Simulation summary

formula; symmetry; system; theory; remark; result; observed
Cd₄Te₂SeS; I4̄2m; V_Cd center; DD-RSH-CAM; -; "E(+2/0) - E_VBM 0.45 eV; E_CBM - E(+2/0) 1.31 eV; E(0/−1) - E_VBM 0.94 eV; E_CBM - E(0/−1) 0.82 eV; E(−1/−2) - E_VBM 1.09 eV; E_CBM - E(−1/−2) 0.67 eV"; -
Mg₂Cd₂TeSe₃; C2; -; r2SCAN; -; computed smallest valence-to-conduction band separation at the same k-point 1.98 eV; -
Ba4Zr3TiO12; I4mm; -; r2SCAN; -; "% change in a per 1% change in cell volume 0.29; percent c-axis strain at 1% volumetric strain 0.43"; -
intermetallic La₄Mg₃Al; R3̄m; -; r2SCAN; -; "second-order elastic constant C11 78.6 GPa; second-order elastic constant C12 20.5 GPa; second-order elastic constant C13 12.2 GPa; second-order elastic constant C33 85.3 GPa; second-order elastic constant C44 19.6 GPa; second-order elastic constant C14 -12.7 GPa"; -
orthorhombic NiGe; -; +1.5% shear, axes [010] and [100]; PET-OMAD-S (machine-learned potential); -; "strain energy 0.996 meV/atom; shear stress σs 1.640 GPa"; -
intermetallic Ti₄CuZn₅; P4/mmm; -; r2SCAN; -; "lightness in the CIE L*a*b* color space 76; CIELAB a* 2; CIELAB b* (+ yellow, − blue) -1; CIELAB chroma C* 3"; -
zinc oxide ZnO; F4̄3m; -; r2SCAN; without LO-TO splitting; top zone-centre optical mode 390 1/cm; ZnO (P63mc): highest zone-centre phonon = 551.7 cm⁻¹ (single crystal, 10 K, inelastic neutron scattering)
TiSbTe; C2/m; Sb_Ti× center, relative to the pure elements, supercell of 30 atoms; PBEsol; -; E_form 3.38 eV; -
intermetallic UPdGa₅; P4/mmm; -; r2SCAN; -; "Drude plasma energy ħΩ_p 3.59 eV; √⟨v_F²⟩ 4.60 ×10⁵ m/s; ρ·λ 21.1 ×10⁻¹⁶ Ω m²; minimum plasma energy ħω_p 2.39 eV; ħω_p (max) 4.05 eV; ρλ product along the best axis 18.3 ×10⁻¹⁶ Ω m²"; -
intermetallic Ti₂TaMo₃; Cmmm; uniaxially strained by +2% along [100], zero transverse strain; EAM (force field); -; lowest optical phonon frequency at Γ (imaginary shown as negative) 88.88 1/cm; -
BaSiO₃; Pnma; -; r²SCAN+rVV10; -; "density 4.50 g/cm3; energy above the lowest-energy combination of other phases 14 meV/atom; cohesive energy (E_coh) 6.39 eV/atom"; BaSiO3 (monoclinic): density = 4.4 g/cm³
Mg₂ScTi₃C₂Sn₂; Fmmm; -; SevenNet-0 (machine-learned potential); -; "polycrystalline shear wave velocity 3.044 km/s; Debye characteristic temperature from elastic data 400.6 K"; -